Calculated properties

Compound & Symmetry & Case & Functional & Remark & Result & measured \\
\hline
glassy Si–Ge–Ca–O (19 at.% Si, 11.8 at.% Ge, 3.8 at.% Ca and 65.4 at.% O) & - & - & r²SCAN & a learned potential made the glass & static dielectric constant 5.521 & - \\
monoclinic BiO$_{2}$ & C2/c & uniaxial [100] strain of -2.4% & HSE06 & doubtful: this method may have relaxed the cell to another structure than the given one & calculated band gap 2.59 eV & unstrained BiO2 (C2/c): band gap = 2.0 eV (powder) \\
hexagonal Ti$_{4}$AuC$_{2}$P & P$\bar{6}$m2 & - & r²SCAN & - & bulk modulus 180 GPa & - \\
Pb2Sn2SeSTe2 & Pm & - & HSE06 & - & mean distance from S to its 6 nearest neighbours 3.040 Å; mean distance from Se to its 6 nearest neighbours 3.052 Å & - \\
rhombohedral Cu$_{4}$GaGe$_{3}$ & R3 & - & SevenNet-l3i5 (machine-learned potential) & - & volume 15.1 Å³ per atom & - \\
orthorhombic ZrSe$_{5}$ & Cmcm & - & r2SCAN+D4 & - & exfoliation energy 13.8 meV/Å²; exfoliation energy without the dispersion term 4 meV/Å² & - \\
triclinic Co$_{3}$Si$_{4}$O$_{10}$Cl$_{2}$ & P$\bar{1}$ & - & r2SCAN+U+rVV10 & the magnetic order is undecided & largest atomic moment 2.60 μB; magnetisation 0.46 T; lead of parallel spins over the best other order 0.0 meV per magnetic atom & - \\
monoclinic Ba$_{2}$SiPo$_{2}$S$_{2}$ & P2$_{1}$/m & - & r2SCAN shifted to the HSE06 gap + SOC & - & refractive index at long wavelengths 2.62; electronic permittivity 6.87; refractive index at 589 nm 3.05; birefringence at long wavelengths 0.329; birefringence at 589 nm 0.724; onset of direct absorption at 1 per μm 1.56 eV & - \\
monoclinic SrMg$_{9}$Ag$_{3}$ & C2/m & - & r²SCAN & - & absorption of a small sphere in water (400 to 700 nm) 16 μm²/μm³; absorption of a small sphere in water (700 to 1350 nm) 2.6 μm²/μm³ & - \\
monoclinic GdLu$_{5}$N$_{6}$ & C2/m & - & HSE06 & - & hole mass (harmonic mean over directions) 0.311 m_e; largest spin moment on one atom 6.953 μB & - \\
triclinic SrCaCu(PO$_{4}$)$_{2}$ & P$\bar{1}$ & - & r2SCAN+U & - & mean spins with what they induce (Cu) 1 μB & - \\
Eu3Ge5 & Cmcm & - & r²SCAN & - & log moment slope with log volume 0.06; hydrostatic bulk modulus 51.4 GPa & - \\
tetragonal MgBeO$_{2}$ & I$\bar{4}$2d & - & r²SCAN & - & density 3.00 g/cm³; cohesive energy 5.62 eV/atom & - \\
ferroelectric orthorhombic HfO$_{2}$ & - & Si-H pair ($\mathrm{Si_{Hf}}$–$\mathrm{H_{i}}$) & HSE06 & - & transition level above valence band (+1/-1) 3.67 eV; transition level below conduction band (+1/-1) 2.41 eV & - \\
chalcopyrite ZnSiN$_{2}$ & - & - & r²SCAN & - & formation energy -0.96 eV per atom & - \\
orthorhombic Ca$_{5}$Ga$_{2}$P$_{6}$ & Pbam & - & r²SCAN & - & electron effective mass 0.39 electron masses & - \\
tetragonal NbV$_{3}$Cr$_{4}$ & P4/mmm & - & r²SCAN & - & permittivity at 633 nm (ε1) 18; permittivity at 633 nm (ε2) 23 & - \\
SnGe4S5 & Immm & - & r²SCAN & - & density 4.582 g/cm³; mean distance to the nearest neighbour 2.664 Å; lattice constant a 3.860 Å; lattice constant b 5.489 Å; lattice constant c 19.48 Å; mean distance from the S site to its 6 nearest neighbours 2.744 Å & - \\
Tl2BaThSe4 & P2/m & - & r2SCAN+rVV10 shifted to the HSE06 gap & - & refractive index at 589 nm (at 35° from a) 2.85; refractive index at 589 nm (along b) 2.91; refractive index at 589 nm (at 16° from c) 3.04 & - \\
monoclinic Mg$_{6}$Be$_{24}$Se$_{25}$S$_{5}$ & Pm & - & r2SCAN+rVV10 & - & bulk modulus 80 GPa & - \\
ZrCoPt2 & I4/mmm & - & r²SCAN & - & sizes of spin moments (with spin-orbit coupling, Co) 1.90 μB; net spin moment (with spin-orbit coupling) 1.74 μB per formula unit & - \\
tetragonal Mg$_{2}$NiAu & P4/mmm & - & r²SCAN & - & shear modulus 37.7 GPa; Young's modulus 99.6 GPa; Poisson ratio 0.32; density 8.08 g/cm³; hydrostatic bulk modulus 92.2 GPa; universal anisotropy index 3.3 & - \\
monoclinic LiZn$_{3}$Ga & P2$_{1}$/m & - & r²SCAN & - & magnetic moment 0.00 μB per atom & - \\
rhombohedral AgUF$_{6}$ & R$\bar{3}$ & - & r2SCAN+U & - & sizes of spin moments (with spin-orbit coupling, U) 0.83 μB; net spin moment (with spin-orbit coupling) 0.94 μB per formula unit & - \\